DFT results

Crystal & Symmetry & System & Method & Remark & Result & expt. \\
\hline
half-Heusler ScNiSb & F-43m & - & DFT (PBEsol) & - & lowest optical phonon at the zone centre (negative if imaginary) 204.7 cm⁻¹; mean lattice thermal conductivity at 300 K 15.29 W/(m K); mean lattice thermal conductivity at 300 K with a single isotope of each element 15.77 W/(m K) & thermal conductivity 8.1 W/(m K) (295 K, measured total) \\
NaGe2N3 & Cmc21 & - & HSE06 hybrid DFT & - & energy of formation -0.24 eV/atom & - \\
Sr$_{2}$CoH$_{6}$ & Fm-3m & double counting: fixed, kelvin: 600 & PBEsol+DMFT at 600 K with a fixed double counting & - & magnetic ions' share of the states at the poorer edge of the gap by DMFT, taken as 0 if there is no gap or a wide band sets it 0.0 % & - \\
NiGa & Pm-3m & with the lattice vectors of RuGa & DFT (PBEsol) & - & transverse speed of sound in a polycrystal 1.875 km/s; elastic Debye temperature 264.8 K & - \\
K$_{4}$Ba$_{5}$W$_{7}$O$_{28}$ & P-4 & - & HSE06, on the structure from r2SCAN & - & electronic permittivity in HSE06 2.89 & - \\
Ca3In2N3 & I4/mmm & - & r2SCAN+rVV10 & the magnetic order is undecided & net moment 0.07 μB/atom & - \\
cubic lithium sulphide & - & under an applied pressure of 10 GPa & PET-OMAD-S (machine-learned potential) & - & bulk modulus 86 GPa & Li2S (Fm-3m) at ambient pressure: bulk modulus 41 GPa \\
SnTaS$_{2}$ & P6$_{3}$/mmc & - & r2SCAN meta-GGA & - & spin polarisation of the current, negative for the minority spin 0.0 % & - \\
MgCd3Se4 & Amm2 & +3% uniaxial strain along [100] & HSE06@PBE & - & calculated smallest direct gap 1.589 eV & - \\
Be$_{2}$PN$_{3}$ & Cc & - & r2SCAN meta-GGA & - & density 3.24 g/cm³; cohesive energy 5.39 eV/atom & - \\
Cs4Cu2Cd5Se8 & I222 & - & r2SCAN+rVV10 & - & volume 29.1 Å³/atom & - \\
YAg & Pm-3m & - & DFT (PBE) & - & density 6.757 g/cm³; mean distance to the nearest neighbour 3.155 Å; lattice constant a 3.643 Å; mean distance from the Y site to its 8 nearest neighbours 3.155 Å & a = 3.619 Å (300 K) \\
KZnH$_{3}$ & R3m & - & HSE06 hybrid DFT & - & calculated band gap 3.21 eV & - \\
Cs$_{2}$Pb$_{2}$Si$_{4}$O$_{11}$ & P-1 & - & r2SCAN meta-GGA & - & volume 17.8 Å³/atom & - \\
ordered Ge$_{0.25}$Si$_{0.75}$ & P-4m2 & - & PET-OMAD-S (machine-learned potential) & without LO-TO splitting & top optical phonon 482 cm-1 & Ge0.25Si0.75 (diamond-type random alloy, Fd-3m): highest zone-centre phonon 502 cm⁻¹ (film, 300 K, Raman scattering) \\
NaYCdF6 & P3 & - & HSE06 hybrid DFT & - & calculated least direct gap 7.68 eV & - \\